Simulation summary

NaAlP2S6 (Fdd2) by GW (G0W0 from r2SCAN) => calculated energy gap 4.53 eV
W (Im-3m), -3% biaxial strain in the (001) plane by DFT (PBEsol) => ρλ perpendicular to the c-axis 6.821 10⁻¹⁶ Ω m², out-of-plane (c-axis) ρλ product 7.047 10⁻¹⁶ Ω m², strain energy 55.94 meV/atom, mean in-plane stress σ$_{∥}$ (positive = tensile) -19.93 GPa
Ti-doped MoS$_{2}$ (10^20 cm⁻³) grown at 675 °C with an anion share of 1 by VASP (PBEsol) => acceptor energy level 0.215 eV, log10 dopant solubility [cm^-3] 18.03, dopant supersaturation 0.710 eV
AuNa$_{2}$O$_{2}$Rb (Pnnm, orthorhombic) by DFT (PBE) => shear modulus G 17.2 GPa, Young's modulus 43 GPa
GaO$_{6}$SbSr$_{2}$ (I4/m, tetragonal), (100)-oriented surface, 5.5 Å film by WC => calculated energy gap 1.98 eV [observed: bulk GaO6SbSr2 (I4/m): band gap = 3.52 eV (powder, 295 K, diffuse reflectance)]
Co$_{3}$Mn$_{4}$O$_{8}$ (R-3m, rhombohedral) by r2SCAN+U => volume per atom 10.7 Å^3/atom
alpha-molybdenum diboride (P6/mmm, hexagonal), on the lattice of NbB2 by r2SCAN meta-GGA => elastic stiffness coefficient c$_{13}$ 189.3 GPa, elastic stiffness coefficient c$_{33}$ 309.4 GPa, elastic stiffness coefficient c$_{44}$ 119.1 GPa, ħω_p (directional average) 8.002 eV, bare in-plane plasma frequency ω$_{p}$,ab 7.593 eV, intraband plasma frequency ω$_{p}$ (E ∥ c) 8.762 eV
INbTe$_{4}$ (C2/c, monoclinic) by HSE06 hybrid DFT => calculated energy gap 0.77 eV
F$_{4}$MnNa$_{2}$ (P1, triclinic) by r2SCAN meta-GGA (remark: the magnetic order is undecided) => total magnetic moment per atom 0.24 μB/atom
CdMn$_{3}$S$_{4}$ (Pmn2$_{1}$, orthorhombic) by r2SCAN meta-GGA => density 3.75 g/cm^3, energy relative to the most stable decomposition products 10 meV/atom, cohesive energy 3.85 eV/atom
Fe$_{2}$Mn$_{2}$Se$_{5}$ (C2, monoclinic) by r2SCAN meta-GGA => density 4.64 g/cm^3, energy relative to the most stable decomposition products 46 meV/atom, cohesive energy 3.75 eV/atom
COZr$_{2}$ (R-3m, rhombohedral) by PBEsol with the coupling to phonons => electronic specific heat coefficient γ 3.73 mJ/(mol K²)